Calculated properties

- rhombohedral BiYTe3 (#160): r2SCAN+rVV10 and r2SCAN dominant Raman mode frequency 110 cm-1, area percentage of the strongest Raman peak 36, Raman efficiency of the strongest peak 45000 ×10⁻⁹ per cm per sr, total Raman scattering efficiency S 120000 ×10⁻⁹ per cm per sr, directionally averaged high-frequency permittivity 13.21
- rhombohedral PmKSe2 (#166): DFT-HSE06 (remark: 4f levels left out) computed bandgap 2.63 eV
- a-As44In18S38: r2SCAN+rVV10 (remark: a learned potential made the glass; this method failed its lab check; its conductivities tend to be low) Allen-Feldman thermal conductivity at 600 K 0.223 W m-1 K-1
- polar orthorhombic hafnia-structured zirconia(110)–antimony(0001) interface: r2SCAN+rVV10 interfacial separation 2.63 Å
- Sc4AuAsSe2 (P2/m): DFT-r2SCAN ΔEf -1.48 eV/atom
- hexagonal Co3Si5 (#187): DFT-r2SCAN ΔEf -0.24 eV/atom
- Hf2InSb3 (P-4m2): DFT-r2SCAN absorption cross section per particle volume (C_abs/V) for a small sphere immersed in water, 400 to 700 nm 8.8 μm²/μm³, absorption cross section per particle volume (C_abs/V) for a small sphere immersed in water, 700 to 1350 nm 6.4 μm²/μm³
- monoclinic AuPt6Rh (#12): DFT-r2SCAN Rh-site μ_spin magnitude (incl. SOC) 0.87 μB, Pt-site μ_spin magnitude (incl. SOC) 0.23 μB, spin contribution to the total magnetic moment with SOC 2.21 μB per formula unit
- monoclinic Fe4MnNSe4 (#13), (010)-oriented surface, slab: large: DFT-r2SCAN ΔE_ads(COOH) at the r²SCAN level 0.24 eV, ΔE_ads(HCOO) at the r²SCAN level -0.54 eV, r²SCAN relative adsorption energy ΔΔE_ads(COOH − HCOO) 0.79 eV
- monoclinic C10H8I2N2Pt (#15), at 1 GPa: r2SCAN+D3(BJ) average volume per atom 12.0 Å³/atom; vs lab value: C10H8I2N2Pt (C2/c) at ambient pressure: volume 13.24 Å³/atom (295 K, diffraction)
- Pb2AgCuS2F2 (P-4m2): B1WC computed bandgap 2.21 eV
- half-Heusler PtTmSb: DFT-r2SCAN phonon band centre 118 cm-1, θD (from mean phonon frequency) 227 K, maximum phonon gap width Δω_max 0 cm-1, vibrational zero-point energy 22.0 meV atom⁻¹, specific isochoric heat capacity cv at T = 298 K 0.150 kJ/(kg K)